Simulation summary

Task: estimate the r2SCAN+rVV10 result for CaY2Bi2 in P4/mbm.
Answer: V/N 30.1 Å³/atom

Task: estimate the HSE06 result for KNa2Au3SbAs in R3m.
Answer: V/N 25.9 Å³/atom

Task: estimate the LDA result for SnC2N2Te2 in P-1.
Answer: V/N 22.1 Å³/atom

Task: estimate the r2SCAN+U+rVV10 result for Pb2Cu3O2(NO3)2(SeO3)2 in Cmc21.
Answer: V/N 14.6 Å³/atom

Q: What does MACE-MPA-0 (machine-learned potential) give for Hf3Ru2Fe in P4/mmm?
A: The V/N is 16.5 Å³/atom.

Q: What does r2SCAN give for TaNbAu8Ag2 in P4/mmm (-1.5% uniaxial strain along [001])?
A: The V/N is 17.4 Å³/atom.

Task: estimate the LDA result for Ca2PtGaO6 in R-3 (P = 16 GPa).
Answer: V/N 10.2 Å³/atom

Q: What does r2SCAN+rVV10 give for BaVTe3 in Cmc2_1?
A: The V/N is 30.9 Å³/atom.

Q: What does r2SCAN+rVV10 give for Sr2BiAlS5 in Pnma?
A: The V/N is 24.6 Å³/atom.

Task: estimate the MACE-MPA-0 (machine-learned potential) result for SnGe11Si2 in R3m (P = 2 GPa).
Answer: V/N 23.0 Å³/atom

Task: estimate the r2SCAN+rVV10 result for C10H4Cl6N2 in C2/c.
Answer: V/N 14.3 Å³/atom
When it is measured, the volume is 14.72 Å³/atom (100 K, diffraction).

Q: What does r2SCAN give for Ag2ZnBr4 in I-4?
A: The V/N is 29.4 Å³/atom.

Q: What does r2SCAN+U give for FrScCr2O8 in P-3?
A: The V/N is 18.6 Å³/atom.

Task: estimate the MACE-MPA-0 (machine-learned potential) result for ZrNbSiGe in Pmmm.
Answer: V/N 17.5 Å³/atom

Task: estimate the r2SCAN result for Sr3Ni4In4 in I-43m.
Answer: V/N 22.5 Å³/atom

Task: estimate the TPSS result for GaB3N4 in P-43m.
Answer: V/N 7.3 Å³/atom

Task: estimate the r2SCAN+rVV10 result for BiIn3Te6 in P2_1/m.
Answer: V/N 35.3 Å³/atom

Q: What does r2SCAN give for RbNbF3 in Pm-3m (remark: doubtful: the cells may be in different spin or electronic states, so their differences needn't come from the stated change)?
A: The V/N is 16.1 Å³/atom.

Task: estimate the r2SCAN result for Ta3Re2Au5 in P4/mmm.
Answer: V/N 17.1 Å³/atom

Q: What does OFR2 give for Ta4AuC2P in P-6m2?
A: The V/N is 14.0 Å³/atom.

Q: What does r2SCAN give for Cs2Mg2KTlTe4 in Cm?
A: The V/N is 42.0 Å³/atom.

Q: What does r2SCAN give for HfPdZn11 in C2/m?
A: The V/N is 14.6 Å³/atom.

Q: What does PBEsol give for Sr4PbTe5 in I4/mmm?
A: The V/N is 35.7 Å³/atom.

Q: What does PBEsol give for WV2SiC4 in P3m1?
A: The V/N is 11.3 Å³/atom.

Task: estimate the r2SCAN result for Fe2CoB2 in Immm.
Answer: V/N 8.7 Å³/atom

Q: What does r2SCAN give for Cr3MnGa2 in P4mm?
A: The V/N is 13.9 Å³/atom.

Q: What does r2SCAN+rVV10 give for Fr2SeI4 in I4/mmm?
A: The V/N is 52.0 Å³/atom.

Task: estimate the rev-vdW-DF2 result for Mo2WTe6 in C2/m.
Answer: V/N 26.2 Å³/atom

Q: What does SevenNet-l3i5 (machine-learned potential) give for Sc3RhCo2Ge3 in Amm2?
A: The V/N is 15.8 Å³/atom.

Task: estimate the PBEsol result for Mo2Au in I4/mmm (P = 20 GPa).
Answer: V/N 14.7 Å³/atom

Q: What does r2SCAN give for tetradymite (Bi2Te2S)?
A: The V/N is 33.3 Å³/atom.
Measurements on it find a volume of 32.29 Å³/atom (diffraction).

Task: estimate the PBEsol result for MoAs2 in Cmc21.
Answer: V/N 16.7 Å³/atom
Experiment gives MoAs2 (C2) a volume of 16.77 Å³/atom (diffraction).